Reported measurements

formula & method & unit cell volume \\
\hline
C13H16Ru (P212121, 120 atoms per cell, single crystal, 150 K, single-crystal X-ray diffraction) & experiment & 1068 Å³, or 8.90 Å³ per atom \\
MgSbCu (MgAgAs type (half-Heusler), F-43m, Z = 4) & experiment & 234.7 Å³, or 19.55 Å³ per atom \\
PuNi5 (CaZn5 type, P6/mmm, 6 atoms per cell, Pu-rich, X-ray diffraction) & experiment & 81.81 Å³, or 13.64 Å³ per atom \\
InSe (P-6m2, Z = 4, X-ray diffraction) & experiment & 231.1 Å³, or 28.89 Å³ per atom \\
In3Tm (ordered Cu3Au type, Pm-3m, Z = 1) & experiment & 94.88 Å³, or 23.72 Å³ per atom \\
CdS (cubic, F-43m, Z = 4, X-ray diffraction) & experiment & 197.1 Å³, or 24.64 Å³ per atom \\
Ca5P3O12F (P63/m, Z = 2) & experiment & 523.3 Å³, or 12.46 Å³ per atom \\
UMn2 (Fd-3m, Z = 8, diffraction) & experiment & 367.5 Å³, or 15.31 Å³ per atom \\
NbGe2 (CrSi2 type, P6222, Z = 3) & experiment & 144.9 Å³, or 16.11 Å³ per atom \\
GdH8C6SNO9 (P-1, Z = 2, 293 K, diffraction) & experiment & 571.9 Å³, or 11.00 Å³ per atom \\
In3Se4 (layered rhombohedral, R-3m, hexagonal axes, 21 atoms per cell) & experiment & 538.7 Å³, or 25.65 Å³ per atom \\
Na3BP2O8 (C2/c, Z = 8, diffraction) & experiment & 1319 Å³, or 11.78 Å³ per atom \\
Li8PbO6 (R-3, hexagonal axes, Z = 3, diffraction) & experiment & 415.9 Å³, or 9.24 Å³ per atom \\
TiO2 (I41/amd, 12 atoms per cell, powder XRD) & experiment & 136 Å³, or 11.34 Å³ per atom \\
Na4Al3Si3O12Cl (sodalite, P-43n, Z = 2) & experiment & 707.3 Å³, or 15.38 Å³ per atom \\
YSbPt (F-43m, 12 atoms per cell, diffraction) & experiment & 276.7 Å³, or 23.05 Å³ per atom \\
Eu3S4 (I-43d, Z = 4, diffraction) & experiment & 620 Å³, or 22.14 Å³ per atom \\
Ta3N5 (Cmcm, 32 atoms per cell, diffraction) & experiment & 407.3 Å³, or 12.73 Å³ per atom \\
EuMn2Sb2 (P-3m1, 5 atoms per cell, diffraction) & experiment & 138.5 Å³, or 27.71 Å³ per atom \\
Cs3Mo2Br9 (P63/mmc, 28 atoms per cell, diffraction) & experiment & 929 Å³, or 33.18 Å³ per atom \\
SbSeBr3F6 (P212121, 44 atoms per cell, diffraction) & experiment & 987.2 Å³, or 22.44 Å³ per atom \\
MgIn2O4 (spinel, Fd-3m, 56 atoms per cell, inverse spinel) & experiment & 683.8 Å³, or 12.21 Å³ per atom \\
V2Te2O7F2 (P-1, Z = 1, 293 K, diffraction) & experiment & 171.4 Å³, or 13.18 Å³ per atom \\
TiH12N4F8 (Pccn, 100 atoms per cell, diffraction) & experiment & 814.5 Å³, or 8.15 Å³ per atom \\